At the HSE06+D3 level, trigonal HgMo₂Te₄ in P3̄m1 shows a theoretical smallest direct gap of 1.44 eV, a theoretical band gap in the presence of spin-orbit coupling of 0.94 eV, a density ρ of 9.10 g cm⁻³ and a ΔE vs. competing phases of 16 meV/atom.
According to hybrid DFT (HSE06), monoclinic Al₆B₄Cu₂O₁₇ in Cm has a theoretical smallest direct gap of 4.15 eV.
According to hybrid DFT (HSE06), pyrochlore Ge₂O₇Y₂ in Fd3̄m has a theoretical smallest direct gap of 5.39 eV, a theoretical band gap in the presence of spin-orbit coupling of 5.28 eV, a density ρ of 5.97 g cm⁻³ and a ΔE vs. competing phases of 11 meV/atom.
At the hybrid DFT (HSE06) level, BaSrGeS4 in P21/m shows a theoretical smallest direct gap of 3.62 eV and a theoretical band gap in the presence of spin-orbit coupling of 3.53 eV.
According to DFT (r2SCAN), ScNbPt2Sn2 in Pmn21 has a theoretical smallest direct gap of 0.98 eV and a theoretical band gap in the presence of spin-orbit coupling of 0.58 eV.
In the lab, BaGa2Se6Si (alloy, R3) shows a band gap of 2.88 eV. In the lab, BaGa2Se6Si (trigonal, R3) shows a band gap of 2.88 eV. At the GW (G₀W₀@r2SCAN) level, triclinic BaGa₂Se₆Si in P1 shows a theoretical smallest direct gap of 3.75 eV, a Z_VBM of 0.78, a Z_CBM of 0.80, a theoretical band gap in the presence of spin-orbit coupling of 3.50 eV and a theoretical spin-orbit-corrected direct band-gap energy of 3.68 eV.
According to hybrid DFT (HSE06), monoclinic C₁₄H₁₀ClN₃Pd in C2/c has a theoretical smallest direct gap of 2.68 eV and a theoretical band gap in the presence of spin-orbit coupling of 2.65 eV.
According to hybrid DFT (HSE06), Ba3LaInO6 in R-3c has a theoretical smallest direct gap of 4.56 eV and a theoretical band gap in the presence of spin-orbit coupling of 4.56 eV.
According to hybrid DFT (HSE06), rhombohedral IrMg₃O₆ in R3̄ has a theoretical smallest direct gap of 1.94 eV.
According to hybrid DFT (HSE06), triclinic As₄Ru in P1̄ has a theoretical smallest direct gap of 1.44 eV.
According to r2SCAN+U, monoclinic LiO₁₁P₃V₂ in C2 has a theoretical smallest direct gap of 1.39 eV.
According to hybrid DFT (HSE06), trigonal Br₂SiY₂ in P3̄m1 has a theoretical smallest direct gap of 0.83 eV and a theoretical band gap in the presence of spin-orbit coupling of 0.33 eV.